Calculations on the Mn-Co-Ga compound MnCo5Ga6 (Immm, #71) with r²SCAN yield a volume of 12.1 Å³/atom.
Calculations on the Hf-Ta-In compound Hf2TaIn (P4/mmm, #123) with optB86b-vdW yield a volume of 20.6 Å³/atom.
Calculations on palladium telluride (PdTe2) (R-3m, #166) with optB86b-vdW yield a volume of 26.1 Å³/atom. In experiments on PdTe2 (P-3m1), the volume is 23.90 Å³/atom (113 K, diffraction).
With GGA-PBEsol, we obtain for rock-salt YN (-3% uniaxial strain along [001]) a volume of 14.0 Å³/atom. Experiment gives unstrained YN (Fm-3m) a volume of 14.65 Å³/atom (diffraction).
With rev-vdW-DF2, we obtain for W3TaS2Se4Te2 (P3m1, #156) a volume of 21.4 Å³/atom.
With GGA-PBEsol, we obtain for CaMg2NP (P4/mmm) a volume of 16.3 Å³/atom.
With r²SCAN, we obtain for strontium iridium phosphide (SrIr2P2) (C2/c, #15) a volume of 19.4 Å³/atom.
With HSE, we obtain for chalcopyrite CdSnAs2 (I-42d, #122) (-0.8% biaxial strain in the (110) plane) a volume of 28.0 Å³/atom.
Calculations on NaCaAt3 (P63/mmc) (at 3 GPa) with r2SCAN+D4 yield a volume of 40.1 Å³/atom.
With r²SCAN, we obtain for tetragonal Fe2B (I4/mcm, #140) a volume of 9.1 Å³/atom. Experimentally, Fe2B (I4/mcm) has a volume of 9.24 Å³/atom (diffraction).
With r²SCAN, we obtain for the Ba-Zn-In compound Ba2Zn2In (Immm, #71) a volume of 31.7 Å³/atom.
With GGA-PBEsol, we obtain for scandium titanium tin nitride (ScTiSnN) (P-3m1, #164) a volume of 15.3 Å³/atom.
Calculations on RuCu3 (Pm-3m) with GGA-PBEsol yield a volume of 12.0 Å³/atom.
With r2SCAN+U+rVV10, we obtain for iron vanadium chloride (FeVCl6) (C2/c, #15) a volume of 23.1 Å³/atom.
With CHGNet 0.3.0+D3(BJ) (machine-learned potential), we obtain for C8H5ClN4 (P-1, #2) (-0.5% biaxial strain in the (001) plane) a volume of 11.0 Å³/atom. As measured, unstrained C8H5ClN4 (P-1) has a volume of 11.48 Å³/atom (187 K, diffraction).
With r²SCAN, we obtain for NbCrB2 (Amm2) a volume of 9.9 Å³/atom.
With HSE, we obtain for the Co-Ni-Pt-Ga compound Co4NiPtGa6 (I4/mmm, #139) a volume of 12.1 Å³/atom.
With r2SCAN+U, we obtain for K2MnAs2O6 (P21) a volume of 18.1 Å³/atom.
Calculations on rubidium lanthanum copper phosphide (RbLaCu2P2) (P-3m1, #164) with r²SCAN yield a volume of 22.4 Å³/atom.
With r2SCAN+D3(BJ), we obtain for KrF3 (P21/c, #14) a volume of 16.2 Å³/atom.
Calculations on CaFe3Ti4O12 (Im-3) with r2SCAN+U yield a volume of 10.5 Å³/atom.
With r2SCAN+rVV10, we obtain for potassium sodium barium oxide (K3Na5Ba4O8) (P-3m1, #164) a volume of 18.4 Å³/atom.
With r²SCAN, we obtain for the Mn-Fe-Co-Ni compound MnFe3Co2Ni2 (C222, #21) (remark: doubtful: it relaxed to a cell whose proportions differ from the given one's by over 8%) a volume of 11.6 Å³/atom.
With r2SCAN+rVV10, we obtain for Ba6As2I3Cl (C2/m, #12) a volume of 39.1 Å³/atom.
With r2SCAN+rVV10, we obtain for Nb3SeI4Cl3 (P3m1) a volume of 28.2 Å³/atom.
Calculations on SnGeO4 (Cmmm, #65) with CHGNet 0.3.0+D3(BJ) (machine-learned potential) yield a volume of 11.0 Å³/atom.
With r²SCAN, we obtain for TiRh2Ga (I4/mmm) a volume of 14.0 Å³/atom.
Calculations on sodium aluminum sulfide (NaAlS2) (R-3m, #166) with r2SCAN+D3(BJ) yield a volume of 17.4 Å³/atom.
With r2SCAN+rVV10, we obtain for thallium rhenium technetium sulfide (Tl2ReTcS4) (P1, #1) a volume of 23.3 Å³/atom.
With non-SCC DFTB (tight binding), we obtain for moganite (SiO2) (C2/c) a volume of 12.5 Å³/atom. As measured, it has a volume of 12.67 Å³/atom (298 K, diffraction).
With BLYP, we obtain for the Sr-Pd-Cu-Zn compound SrPdCuZn (R3m, #160) a volume of 23.2 Å³/atom.
Calculations on Ti2ON (P4/mmm) with r²SCAN yield a volume of 9.6 Å³/atom.